Calculated properties

formula  space group  case  functional  remark  result  expt.
PrNbO4(110)/CdO(100) heterointerface  -  -  r2SCAN+rVV10 with HSE06 band edges  4f levels left out  ΔEv (film relative to the substrate) -0.86 eV; ΔEc (film relative to the substrate) 3.50 eV  -
Nb3Ru5B2  P4/mbm  -  DFT (r2SCAN)  -  shear modulus 159 GPa; elastic modulus (E) 402 GPa; negative ratio of transverse to axial strain 0.27; calculated density 10.1 g/cm³; inverse volume compressibility 288 GPa; elastic anisotropy (universal index) 0.03  -
Na2ZnAsH  P21/m  -  hybrid DFT (HSE06)  -  calculated minimum direct band gap 2.10 eV; calculated Eg^SOC 1.97 eV  -
IrPb  P63/mmc  -  r2SCAN+rVV10  -  volume per atom 20.9 Å³/atom  volume 19.21 Å³/atom (diffraction)
ZrCl  P-3m1  -  r2SCAN+rVV10  -  d ln μ/d ln V of the magnetic moment μ 0.20; inverse volume compressibility 39.9 GPa  -
Ga2Al2BAs5(11-20) surface  R3m  3.9 Å thick  DFT-PBEsol  -  conduction band minimum below the vacuum level 3.88 eV  -
SrCuScTeS2  Cmcm  -  DFT (r2SCAN)  -  εs 18.4  -
pyrochlore Bi2Ir2O7  -  -  DFT (r2SCAN)  -  volume per atom 12.5 Å³/atom  -
Nb2CuCS2  P3m1  -  hybrid DFT (HSE06)  -  lowest ω_opt(Γ) (< 0 if imaginary) 88.64 cm-1  -
C12H6N4O2Zn  Pc  -  r2SCAN and r2SCAN+rVV10  signs depend on the cell's orientation  clamped-ion electro-optic coefficient r21 0.55 pm/V; clamped-ion electro-optic coefficient r42 -0.51 pm/V; clamped-ion electro-optic coefficient r11 -0.37 pm/V; clamped-ion electro-optic coefficient r62 0.72 pm/V; clamped-ion electro-optic coefficient r23 -0.42 pm/V; clamped-ion electro-optic coefficient r31 0.01 pm/V  -
HgZn3Te2S2  Cm  -  r2SCAN+D3(BJ)  doubtful  hole effective mass mh* harmonically averaged over directions 0.468 m_e  -
orthorhombic GdFeO3  -  -  r2SCAN+rVV10  -  atomisation energy per atom 6.37 eV/atom  -
Ba5SiSb2  Pnma  -  r2SCAN+rVV10 shifted to the HSE06 gap  -  n(0) 3.47; ε_inf 12.0; refractive index at 589 nm 3.55; zero-frequency electronic birefringence Δn(0) 0.193; refractive-index anisotropy at 589 nm 0.373; E_onset (direct absorption, α = 1/μm) 1.00 eV  -
Zr2Ge  I4/mmm  -  DFT (r2SCAN)  -  Ge-site Vzz -1.73 ×10²¹ V/m²; EFG asymmetry parameter η at the Ge site 0.00; abs(CQ) for Ge 8.19 MHz; highest ν_NQR(Ge) 1.37 MHz  -
Tm5ZrMnCo9Si2  P3m1  double counting: fixed, bands: pbesol, kelvin: 600  PBEsol+DMFT at 600 K with a fixed double counting  4f levels left out  magnetic-ion character at the poorer band edge in DMFT, set to 0 if gapless or if a wide band determines the gap 0.00 %  -
zinc-blende Si0.5Ge0.5  F-43m  Ge vacancy next to a B-on-Ge substitution, alloy with ordered site occupancy  DFT (r2SCAN)  B_Ge–v_Ge(-2) can rearrange into a lower defect; v_Ge(-1) can rearrange into a lower defect  pairing energy (energy released on pairing) for (B_Ge–V_Ge)^2- formed from B_Ge^- + V_Ge^- -0.10 eV  -
BaZrO3  R-3c  N on O's site  r2SCAN with HSE06 band edges  further charges may be stable  spectral width of the emission at room temperature (e⁻ capture, initial q = 0) 0.64 eV  -
RbCoSbF6  P3  -  r2SCAN+U  -  Rb 4p orbital occupancy per atom 6.0; VBM-referenced center of mass of the occupied Rb 4p partial DOS -8.62 eV; Co 3d orbital occupancy per atom 7.1; VBM-referenced center of mass of the occupied Co 3d partial DOS -2.38 eV; Sb 5s orbital occupancy per atom 1.7; VBM-referenced center of mass of the occupied Sb 5s partial DOS -5.90 eV  -
ZnAlON  Pca21  CB electrons  r2SCAN + SOC  -  S (900 K, doping 1e+18 cm⁻³) -488 μV K⁻¹; S (900 K, doping 1e+19 cm⁻³) -293 μV K⁻¹; S (900 K, doping 1e+20 cm⁻³) -123 μV K⁻¹  -
KNaHgBr4  P21/m  -  r2SCAN+rVV10  -  average K Bader charge 0.86 e; average Na Bader charge 0.89 e; average Hg Bader charge 0.66 e; average Br Bader charge -0.60 e  -
MgGa  C2/m  -  DFT (r2SCAN)  -  interband contribution to ε2 at 3 eV 9.4; interband contribution to ε2 at 5 eV 2.0  -
Ba5Hf3O10(O2)  P2/m  -  r2SCAN+rVV10  -  calculated density 7.41 g/cm³; energy relative to competing phases 35 meV/atom; cohesive energy of the solid 6.65 eV/atom  -
yavapaiite-type BaGe(PO4)2  C2/m  -  DFT (r2SCAN)  -  me* 0.65 m_e  -
ScGa3C3  P63/mmc  -  DFT (r2SCAN)  -  me* 0.49 m_e  -